Calculated properties

| Compound | Space group | System | Method | Remark | Result | observed |
|---|---|---|---|---|---|---|
| tetragonal ThRhSi | I41md, No. 109 | - | r2SCAN | - | cell volume per atom 21 Å^3/atom | - |
| rhombohedral MgCN2 | R-3m, No. 166 | under biaxial strain of +1.2% in the (0001) plane | r2SCAN | - | hole effective mass m_h* harmonically averaged over directions 1.176 m_0; E_strain 1.447 meV per atom; average in-plane stress (σ_xx + σ_yy)/2 (tensile > 0) 2.132 GPa | - |
| luzonite Ga0.75Al0.25As | - | - | PBEsol | - | CBM effective mass 0.05 m_0 | - |
| inverse perovskite Ti3InN | - | - | PBEsol | - | lowest optical phonon frequency at Γ (imaginary shown as negative) 170.8 cm-1 | - |
| orthorhombic K2VO3 | Cmcm, No. 63 | - | r2SCAN+U+rVV10 | the magnetic order is undecided | largest local moment 0.74 μB; saturation magnetisation μ_0M_s 0.13 T; magnetic energy difference ΔE = E_other − E_FM (lowest-energy other order) 0.0 meV per magnetic atom | - |
| tetragonal GdRhSi3 | I4mm, No. 107 | - | r2SCAN | - | total magnetic moment per atom 0.0 Bohr magnetons per atom | - |
| triclinic Fe2CrO3F3 | P-1, No. 2 | - | r2SCAN+U | - | computed minimum vertical gap between the valence and conduction bands 2.22 eV | - |
| orthorhombic GeS | Pnma, No. 62 | atomically thin sheet, 1L | HSE06@PBE | - | computed electronic band gap 2.2 eV | GeS (Pnma): band gap = 1.6 eV (nanostructure, 60 layers, absorption edge) |
| hexagonal Fe3Sn | P63/mmc, No. 194 | opposite spins on successive (0001) layers | PW91 | - | computed electronic band gap 0.0 eV | - |
| cubic Tm3ScNi8Sn4 | Pm-3m, No. 221 | - | r2SCAN, at 300 K with vibrations | - | vibrationally corrected r²SCAN volume at 300 K 16.08 Å^3/atom | - |
| cubic Cu3Ir | Pm-3m, No. 221 | - | PW91 | - | N(E) within ~0.4 eV of E_F 0.761 states/eV per atom; highest Gamma-point phonon wavenumber of the calculated cell 251.8 cm-1; alloy formation energy referenced to the Fm-3m phases of iridium and copper 129.9 meV per atom | - |
| MoTeO6 | P1 | no spin | r2SCAN | - | density 5.51 g cm⁻³; cohesive energy 4.60 eV/atom | - |
| KBa4Zn2Al3Sb | P-6m2 | - | r2SCAN | - | cell volume per atom 32 Å^3/atom | - |
| tetragonal CsFeF4 | P4/mmm, No. 123 | - | r2SCAN+U | - | cell volume per atom 17 Å^3/atom | - |
| antifluorite Ca2Ge | - | - | PET-OMAD-S (machine-learned potential) | - | longitudinal sound velocity v_l (polycrystalline) 4.485 km/s; isotropic aggregate V_S 2.538 km/s; Debye temperature derived from elastic moduli 270.5 K | - |
| tetragonal WSiC2 | P-4m2, No. 115 | - | r2SCAN | - | heat of formation 0.4 eV/atom | - |
| CdFeBr4 | C2/m | sheet, 1 layer | r2SCAN+rVV10 | doubtful: it includes the strain energy of another functional's geometry | heat of formation -1.0 eV/atom | - |
| K4Cl3F | Pm-3m | - | HSE06@PBE | - | computed electronic band gap 6.8 eV | - |
| monoclinic Ag2TeO3 | P21/c, No. 14 | compare: mixture | LDA | - | volume in the local-density approximation 13.98 Å^3/atom; formation energy in the local density approximation -0.690 eV/atom | volume = 15.13 Å³/atom (diffraction) |
| cubic Sr3CdF8 | Pm-3m, No. 221 | substitutional Hg on the Cd site (Hg_Cd), 1 of 4 replaced | PBE | doubtful | ΔE_sub 2.0 eV | - |
| trigonal PbZnI4 | P3m1, No. 156 | under biaxial strain of -1.2% in the (0001) plane | PBE+D3(BJ) | - | computed electronic band gap 1.4 eV | - |
| KNaTiO3 | C2/c | - | r2SCAN, of the electrons alone, at long wavelengths | - | refractive index (RI) 1.767; birefringence 0.235 | - |
| orthorhombic BaHfSe3 | Pnma, No. 62 | - | r2SCAN | - | total magnetic moment per atom 0.0 Bohr magnetons per atom | - |
| zinc-blende Sn0.5Ge0.5 | - | +1.6% biaxial strain parallel to (001), zero out-of-plane strain | LDA | - | computed electronic band gap 0.0 eV | - |
| tetragonal Rh3Ag | P4/mmm, No. 123 | - | MACE-MPA-0 (machine-learned potential) | - | elastic stiffness constant C44 77.93 GPa; polycrystalline Poisson's ratio ν (Hill average) 0.307; longitudinal sound velocity v_l (polycrystalline) 4.849 km/s; isotropic aggregate V_S 2.561 km/s; Debye temperature derived from elastic moduli 345.3 K | - |
| tetragonal WRhCo2 | P4/mmm, No. 123 | - | MACE-MPA-0 (machine-learned potential) | - | elastic stiffness constant C44 191.8 GPa; polycrystalline Poisson's ratio ν (Hill average) 0.260; longitudinal sound velocity v_l (polycrystalline) 6.096 km/s; isotropic aggregate V_S 3.470 km/s; Debye temperature derived from elastic moduli 492.3 K | - |
| tetragonal TiTaCu2 | P4/mmm, No. 123 | - | PET-OMat-S (machine-learned potential) | - | lowest optical phonon frequency at Γ (imaginary shown as negative) 120.9 cm-1 | - |
| tetragonal Ag2CuNbSe4 | P-42m, No. 111 | - | vdW-DF-cx | - | density 5.52 g cm⁻³; energy above the lowest-energy combination of other phases 31 meV per atom | - |
| tetragonal Ta5Re2Ni2C3 | I4/mmm, No. 139 | - | r2SCAN | - | density 15.48 g cm⁻³; cohesive energy 7.77 eV/atom; electronic DOS g(E_F) 0.28 per eV per atom | - |
| TaRuP | Pnma | - | r2SCAN | - | rigidity modulus 126 GPa; E 330 GPa | - |
| orthorhombic GaAsH2Cl2 | Imm2, No. 44 | start: r²SCAN | GW (G0W0@r2SCAN) | - | computed electronic band gap 5.0 eV | - |
| CsAu | Pm-3m | - | LDA+SOC | - | cell volume per atom 33 Å^3/atom | volume = 38.71 Å³/atom (diffraction) |